Calculated properties

- BiAuLi2 (#216): r2SCAN bulk modulus B 53 GPa
- MnNiMgF6 (#102): r2SCAN+U bulk modulus B 107 GPa
- Sc4PN3 (Pm-3m): PBEsol bulk modulus B 161 GPa
- RbTh2(AsO4)3 (C2/c): PBEsol bulk modulus B 80 GPa
- C7H14CuN4S2 (#4): r2SCAN+rVV10 bulk modulus B 14 GPa
- pentacopper silicide (#38): r2SCAN bulk modulus B 162 GPa
- Mg12Ba2Si7 (#174): r2SCAN bulk modulus B 54 GPa
- ZrBaTeO6 (#149): r2SCAN bulk modulus B 89 GPa
- cubic K2TeCl6 (Fm-3m): r2SCAN+rVV10 bulk modulus B 19 GPa
- CsMgZn3As3 (Pmm2): PET-MAD-S 1.6 (machine-learned potential) bulk modulus B 35 GPa
- Sc3MnRh4 (R-3m): r2SCAN bulk modulus B 155 GPa
- Ti2SiSbTe2 (#115), lattice parameters set to Ti2SiAsTe2 values: HSE06+D3(BJ) bulk modulus B 81 GPa
- Be3La2B6O15 (#9): r2SCAN+rVV10 bulk modulus B 168 GPa
- neodymium diselenide (#129): r2SCAN bulk modulus B 78 GPa
- PdCaH6 (#166): PBEsol bulk modulus B 44 GPa
- Fe3Ta (#221): PBEsol bulk modulus B 246 GPa
- tetragonal SiS2 (I-42d): r2SCAN+rVV10 bulk modulus B 33 GPa
- CaLa2Si2 (P4/mbm): r2SCAN bulk modulus B 59 GPa
- RhMn3Sc2 (#194): r2SCAN bulk modulus B 92 GPa
- vanadium(V) oxyfluoride (#148): r2SCAN bulk modulus B 9 GPa
- CuRhSc2 (#225): r2SCAN bulk modulus B 121 GPa
- ordered Cd0.25Mg0.75Se0.5Te0.5 (#160): MACE-MPA-0 (machine-learned potential) bulk modulus B 40 GPa
- Cu2SiS3 (#36): r2SCAN bulk modulus B 88 GPa
- CsCl-type CsI (Pm-3m): SCAN bulk modulus B 13 GPa; vs observed: bulk modulus 12.6 GPa (295 K, average of room-temperature measurements in Landolt-Börnstein)